Sn<sub>2</sub>Y<sub>6</sub>ON [Fm-3m, #225]
functional: r²SCAN
bulk modulus B: 92 GPa

Rb<sub>5</sub>SbO<sub>4</sub>F<sub>2</sub> [Amm2, #38]
functional: r²SCAN
hole effective mass along the a axis: 1.8 m_e

Sn<sub>2</sub>Ge<sub>7</sub>Si<sub>3</sub> [P3m1, #156], +3% shear strain between [1-100] and [11-20]
functional: GFN1-xTB (tight binding)
lowest zone-centre optic mode frequency (negative when imaginary): 24.23 cm⁻¹

Pt<sub>3</sub>Ti<sub>5</sub> [Cmmm, #65], neutral Ti monovacancy (V<sub>Ti</sub>) (site 1 of 3), 32-atom cell, Pt-rich
functional: r²SCAN
energy of formation: 1.02 eV

Cu2GeTe2S [Imm2]
functional: r²SCAN
centre of gravity of the occupied Te 5s states with respect to the Fermi energy: -11.72 eV
number of 5p electrons per tellurium atom in filled states: 4.5
centre of gravity of the occupied Te 5p states with respect to the Fermi energy: -3.22 eV
number of 3p electrons per sulfur atom in filled states: 4.6
centre of gravity of the occupied S 3p states with respect to the Fermi energy: -4.51 eV

Ta2VMnCo2 [C2/m]
functional: optPBE-vdW
net magnetization: 0.19 Bohr magnetons per atom

CoLi<sub>2</sub>I<sub>4</sub> [I-42m, #121]
functional: r2SCAN+U+rVV10
calculated minimum direct band gap: 2.63 eV
calculated band gap including spin-orbit coupling: 2.37 eV

CoAsO<sub>4</sub> [I4<sub>1</sub>md, #109], at 600 K
functional: r2SCAN+U
phononic part of the thermal conductivity: 16 W/(m·K)
lattice thermal conductivity without isotope scattering: 16 W/(m·K)
κ<sub>L</sub> at 100 nm grain size: 11 W/(m·K)
lattice component of thermal diffusivity: 3.8 mm²/s
constant-volume volumetric heat capacity ρc_v: 4.10 MJ/(m³ K)
anharmonic phonon linewidth as a percentage of phonon frequency (weighted by heat capacity): 1.5

LaNaPo<sub>2</sub> [R-3m, #166]
functional: r2SCAN+rVV10
zz component of the Na electric-field-gradient tensor in its principal axis system: 0.00 ×10²¹ V/m²
zz component of the La electric-field-gradient tensor in its principal axis system: 0.98 ×10²¹ V/m²
lanthanum electric field gradient (EFG) asymmetry parameter: 0.00
absolute value of eQV_zz/h at the lanthanum nucleus: 4.89 MHz
frequency of the uppermost La NQR line: 1.05 MHz
zz component of the Po electric-field-gradient tensor in its principal axis system: 0.143 ×10²¹ V/m²

NbKS<sub>2</sub> [P6<sub>3</sub>/mmc, #194], substitutional Cl on the S site (Cl<sub>S</sub>)
functional: DD-RSH-CAM
donor level (+/0) above E<sub>v</sub>: 0.84 eV
donor level (+/0) below E<sub>c</sub>: 0.53 eV

AgInO<sub>5</sub>S [C2/c, #15]
functional: r²SCAN
mean Ag Bader volume: 19.6 Å3
mean In Bader volume: 12.2 Å3
mean S Bader volume: 3.5 Å3
mean O Bader volume: 14.2 Å3

AlCuCa [Pnma, #62]
functional: r²SCAN
remark: metallic, and in good metals electrons carry most of the heat
Pugh's ratio B/G: 1.82
longitudinal acoustic velocity: 5.39 km s⁻¹
speed of sound (transverse waves): 3.04 km s⁻¹
average sound speed v<sub>avg</sub>: 3.38 km s⁻¹
Debye temperature: 372 K
κ<sub>ph</sub>,min: 0.87 W/(m·K)

ZrAgS<sub>2</sub> [R3m, #160], no spin
functional: r²SCAN
atomic volume: 20.4 Å³ per atom

Zr3RhGa5 [P-62m]
functional: r²SCAN
remark: metallic, and in good metals electrons carry most of the heat
Wiedemann–Franz electronic thermal conductivity at 300 K: 15 W/(m·K)
Pugh's ratio B/G: 1.73
longitudinal acoustic velocity: 5.57 km s⁻¹
speed of sound (transverse waves): 3.18 km s⁻¹
average sound speed v<sub>avg</sub>: 3.54 km s⁻¹
Debye temperature: 408 K
κ<sub>ph</sub>,min: 1.0 W/(m·K)

SrZnNiP<sub>2</sub>O<sub>8</sub> [P-1, #2]
functional: r2SCAN+U
average on-site force constant of Sr: 101 N/m
average on-site force constant of Zn: 173 N/m
average on-site force constant of Ni: 201 N/m
average on-site force constant of P: 992 N/m
average on-site force constant of O: 335 N/m

GeWF6 [R-3]
functional: r2SCAN+U and HSE06
remark: has imaginary modes
highest polar longitudinal optical phonon frequency: 601 cm⁻¹

Y0.762Mg0.238NiSb [F-43m], random alloy
functional: r²SCAN
mixing energy per atom (ΔE<sub>mix</sub>): 29.9 meV per atom
enthalpic interaction parameter: 0.494 eV per shared site
crystallographic density D<sub>x</sub>: 6.81 g/cm^3
excess volume over the linear Vegard interpolation between end members: 1.0 %

Zn2Ti3O8 [P63mc]
functional: r²SCAN
shear modulus: 56 GPa
E: 151 GPa

amorphous B-Si-N-H (30 at.% Si, 21 at.% N and 7 at.% H, balance B, 2.657 g/cm3)
functional: r2SCAN+rVV10
remark: a learned potential made the glass
c<sub>v</sub> (harmonic, 500 K): 1.18 kJ/(kg K)
c<sub>v</sub> (harmonic, 600 K): 1.27 kJ/(kg K)

P6<sub>3</sub>/mmc Mg (0001) grown on I-42d CuGaTe<sub>2</sub> (103)
functional: r2SCAN+rVV10
minimum interfacial distance: 2.59 Å
interface dipole (ID): -0.77 eV

SrP<sub>15</sub> [P-1, #2]
functional: HSE
calculated E<sub>gap</sub>: 0.00 eV

C [Fd-3m], interstitial Pd
functional: r2SCAN with HSE06 band edges
no. of unpaired e⁻ (charge +2): 0.00
no. of unpaired e⁻ (charge +1): 1
no. of unpaired e⁻ (charge 0): 0.00
no. of unpaired e⁻ (charge -1): 1

Mn<sub>2</sub>TiB<sub>4</sub> [Immm, #71]
functional: r²SCAN
mean Ti Bader volume: 7.9 Å3
mean Mn Bader volume: 9.3 Å3
mean B Bader volume: 8.2 Å3

titanite-type CaSi<sub>2</sub>O<sub>5</sub> [C2/c, #15]
functional: r2SCAN0, Reuss's bound, as under hydrostatic pressure
bulk modulus B: 185 GPa
lab value: bulk modulus 178.2 GPa (single crystal, single-crystal X-ray diffraction to 5.9 GPa)